Simulation summary

Formula	Space group	Case	experiment	Functional	Remark	Result
Ti₈AuSn₂	C2/m	-	-	DFT (r2SCAN)	-	largest sphere-integrated spin magnetisation 0.90 μ_B
TiTaNb₂N₄	P4mm	neutral vacancy on the Ti sublattice, 32-atom cell	-	v2-sregTM	-	DOS within ~0.4 eV of EF 0.384 states/eV per atom
LiGeTaO₅	P2₁/c	at 600 K	-	DFT (r2SCAN)	-	median mean free path of heat-carrying phonons 13 nm; median heat-carrier speed 2.8 km/s; κ-weighted median phonon relaxation time 3.9 ps
NaHSeO₄	P2₁/c	-	-	DFT (r2SCAN)	-	stiffness matrix element C11 45.6 GPa; stiffness matrix element C12 22.4 GPa; stiffness matrix element C13 19.2 GPa; stiffness matrix element C22 41.6 GPa; stiffness matrix element C23 20.0 GPa; stiffness matrix element C33 44.8 GPa
ZnInAsSe3	Pmn21	(010) surface	-	r2SCAN+rVV10	-	surface energy γ 0.40 J/m²
CaNiMnO(PO₄)₂	Pnma	-	-	hybrid DFT (HSE06)	-	calculated electronic band gap 2.14 eV
CaPb on amorphous Al2O3	-	-	-	r2SCAN with HSE06 band edges	a learned potential made the glass; doubtful	p-type Schottky barrier height 5.01 eV
Ba₂B₆O₉(OH)₄	P2₁	-	-	DFT (r2SCAN)	-	stiffness matrix element C46 12.0 GPa
TlNpVO₆	C2	-	-	r2SCAN shifted to the HSE06 gap	-	direct absorption onset at α = 1 μm⁻¹ 4.11 eV; calculated absorption threshold measured from the band-gap energy 0.90 eV; direct absorption onset at α = 10 μm⁻¹ 4.81 eV; α_direct at λ = 589 nm 0.00 per μm; η_max of an ideal 0.5 μm thick solar cell (direct transitions only) 0.3 %
bixbyite In₂O₃	-	-	volume = 12.94 Å³/atom (diffraction)	hybrid DFT (HSE06)	-	V/N 13.0 Å^3/atom
TiAgAu₂	P4/mmm	-	-	DFT (r2SCAN)	-	closest Ti–Au contact distance 2.80 Å; closest Ag–Au contact distance 2.92 Å
Hf₂ZrNi	P4/mmm	-	-	DFT (r2SCAN)	-	modulus of the zirconium nuclear quadrupole coupling e²Qq/h 6.62 MHz; position of the highest-frequency peak in the zirconium NQR spectrum 1.99 MHz; nickel electric field gradient (Vzz) -0.85 ×10²¹ V/m²; (Vxx − Vyy)/Vzz at the Ni site 0.00; modulus of the nickel nuclear quadrupole coupling e²Qq/h 3.31 MHz; position of the highest-frequency peak in the nickel NQR spectrum 1.66 MHz